Within DFT (r2SCAN), monoclinic KLiYF5 (P21/c, monoclinic) is found to have an elastic constant (C46) of -0.4 GPa.
Within hybrid DFT (HSE06), orthorhombic CoBrF (Pmn21, orthorhombic) is found to have a calculated least direct gap of 3.36 eV.
tetragonal Cs2MnCl4F2 (I4/mmm, tetragonal) was studied in r2SCAN+U+rVV10 (remark: has imaginary modes), where its most imaginary phonon frequency equals -17 cm-1, its highest phonon frequency equals 637 cm-1 and its highest longitudinal phonon frequency at gamma equals 637 cm-1.
monoclinic RaNb2O6 (P21/c, monoclinic) was studied in hybrid DFT (HSE06), where its calculated least direct gap equals 4.61 eV, its calculated band gap with spin-orbit coupling equals 4.10 eV and its calculated least direct gap with spin-orbit coupling equals 4.57 eV.
Within r2SCAN+rVV10 shifted to the HSE06 gap, monoclinic Rb2NbCl4F2 (C2/m, monoclinic) is found to have a calculated onset above band gap of 0.55 eV, an onset of direct absorption at 10 per μm of 3.23 eV, a direct absorption at 589 nm of 0.00 per μm and an efficiency of an ideal solar cell 0.5 μm thick by direct absorption of 1.6 %.
In the lab, unstrained KCuO (I4/mmm) shows a volume of 19.82 Å³/atom (diffraction). tetragonal KCuO (I4/mmm, tetragonal) (+3% (001) biaxial strain) was studied in DFT (PBEsol), where its volume equals 20 Å³/atom.
Within r2SCAN+rVV10, CuZn(110) on zirconia(110) (polar orthorhombic hafnia structure) (remark: this method failed a lab check: a work of adhesion's change between two substrates) is found to have a work of separation of 1.27 J/m², a work of adhesion (at most twice the metal's surface energy) of 1.27 J/m² and a contact angle of 102 degrees.
Chromium on the aluminum site in tetragonal AlN (P42/mnm, tetragonal) (optimal growth conditions for forming the defect) was studied in r2SCAN with HSE06 band edges, where its formation energy with Fermi level at valence band top (charge +3) equals -1.46 eV, its formation energy with Fermi level at valence band top (charge +2) equals -1.56 eV, its formation energy with Fermi level at valence band top (charge +1) equals -1.02 eV, its formation energy with Fermi level at valence band top (charge 0) equals 1.86 eV, its formation energy with Fermi level at valence band top (charge -1) equals 5.84 eV and its formation energy with Fermi level at valence band top (charge -2) equals 11.08 eV.
Within DFT (r2SCAN), triclinic CuMoC2O4NH5 (P-1, triclinic) is found to have an elastic constant (C11) of 41.7 GPa, an elastic constant (C12) of 24.3 GPa, an elastic constant (C13) of 18.5 GPa, an elastic constant (C22) of 78.5 GPa, an elastic constant (C23) of 32.2 GPa and an elastic constant (C33) of 81.9 GPa.
monoclinic C16H14OS (Pc, monoclinic) was studied in r2SCAN+rVV10, where its energy above hull equals 166 meV/atom, its cohesive energy equals 5.12 eV/atom and its density equals 1.39 g/cm³.
tetragonal InWOF2 (P4/mmm, tetragonal) was studied in r2SCAN+U, where its shear modulus equals 29.8 GPa, its Young's modulus equals 82.1 GPa, its Poisson ratio equals 0.38, its density equals 7.80 g/cm³, its hydrostatic bulk modulus equals 112 GPa and its universal anisotropy index equals 15.
Cerium on the cadmium site in orthorhombic CdZn4Te4S (Imm2, orthorhombic) was studied in r2SCAN+rVV10 with HSE06 band edges (remark: further charges may be stable), where its unpaired electrons (charge +1) equals 1 and its unpaired electrons (charge 0) equals 2.